First-principles data

## ScLiSe2 in I41/amd
G₀W₀@r²SCAN (with r²SCAN's spin-orbit coupling added) results
minimum vertical band gap from one-shot GW with spin-orbit coupling: 2.21 eV
smallest vertical gap minus band gap by single-shot GW including spin-orbit effects: 0.00 eV

## HgPbO2 in R-3m, in the unit cell of BaHgO2
PBEsol+SOC results
calculated Eg: 1.43 eV

## NbTaSi in P3m1
PW91 results
mean atomic volume: 17.8 Å^3/atom

## Ga2InY in P4/mmm
DFT-r2SCAN results
magnetic moment per atom: 0.00 Bohr magnetons per atom

## LiBGeO4 in I-4
DFT (LDA) results
mean atomic volume: 9.7 Å^3/atom
expt.: volume 9.99 Å³/atom (diffraction)

## Sn2PbBaO6 in Pmm2, (100) biaxial strain, ε∥ = +2%, ε⊥ = 0
DFT-PBE results
calculated Eg^dir: 0.861 eV

## ordered Ba0.5Sr0.5Hg2 in P6/mmm
DFT-r2SCAN results
formation enthalpy: -0.57 eV atom⁻¹

## Cd2SeS in P-4m2
DFT-r2SCAN results
calculated Eg: 1.21 eV

## In2TeO6 in P42/mnm, (110) surface
HSE06, with the vacuum from r²SCAN+rVV10 results
surface ionisation energy calculated with HSE06: 9.13 eV
HSE06 electron affinity of the most stable surface: 6.38 eV

## CaB2C2 in P4/mbm
DFT-r2SCAN results
theoretical density: 2.67 g/cm³
formation energy with respect to competing phases: 22 meV/atom
electronic density of states at the Fermi level N(EF): 0.108 per eV per atom

## PbBrI in R3m, nanosheet, 2 ML
rev-vdW-DF2 results
cleaving energy: 0.18 J/m^2

## PbGeO3 in P4mm
DFT-HSE06 results
mean atomic volume: 12.9 Å^3/atom
expt.: PbGeO3 (R-3): volume 17.08 Å³/atom (293 K, diffraction)